DFT-r2SCAN run on LaTaO4 (Pna2_1, orthorhombic) finished: volume = 14 Å³/atom; vs measured: LaTaO4 (Cmc21): volume 13.70 Å³/atom (diffraction)
DFT-r2SCAN run on Sr2Ag4Zn3Ga (P-4m2) finished: width of hyperbolic range = 0.00 eV, mean interband ε2 from 800 to 2500 nm = 49
r²SCAN+rVV10 run on Tl2Ge3Br8 (C2/m, monoclinic) finished: energy above hull = 55 meV/atom, cohesive energy = 2.86 eV/atom, density = 4.87 g/cm³, formation energy with spin-orbit coupling = -0.623 eV/atom
r²SCAN shifted to the HSE06 gap run on KAgTeF6 (P3, trigonal) finished: onset of direct absorption at 1 per μm = 5.41 eV, computed onset above band gap = 0.16 eV, onset of direct absorption at 10 per μm = 6.26 eV, direct absorption at 589 nm = 0.00 per μm, efficiency of an ideal solar cell 0.5 μm thick by direct absorption = 0.0 %
DFT-HSE06 run on zinc-blende SiGe (F-43m), vacancy of Si next to interstitial O, an ordered alloy (remark: v_Si–O_i(-1) can rearrange into a lower defect) finished: net spin moment (charge -1) = 1 μB
r²SCAN+rVV10 run on PbAs (P63/mmc) finished: density = 8.864 g/cm³, mean distance to the nearest neighbour = 2.983 Å, lattice constant a = 4.099 Å, lattice constant c = 7.263 Å, shortest distance from Pb to another atom = 2.983 Å
SevenNet-0 (machine-learned potential) run on K2MgGeSe4 (I-42m, tetragonal), +1.2% equibiaxial strain in (110) finished: volume = 29 Å³/atom
DFT-r2SCAN run on Zr3Pd (Pm-3n, cubic) finished: permittivity at 633 nm (ε1) = -11, permittivity at 633 nm (ε2) = 27
DFT-r2SCAN run on Mg2WO5 (Cmcm, orthorhombic) (remark: without LO-TO splitting) finished: top optical phonon = 889 cm-1
DFT-r2SCAN run on Na2MoO3(SeO3) (P2_13, cubic) (remark: signs depend on the cell's orientation) finished: piezoelectric stress coefficient (e14) = 0.32 C/m²
r²SCAN+U run on monoclinic FeAsO4 finished: density = 4.30 g/cm³, energy above competing phases = -30 meV/atom; vs measured: density 4.32 g/cm³ (monoclinic, single crystal, specific gravity)
GFN1-xTB (tight binding) run on Al2InP3 (P6_322, hexagonal) (remark: without LO-TO splitting) finished: top optical phonon = 302 cm-1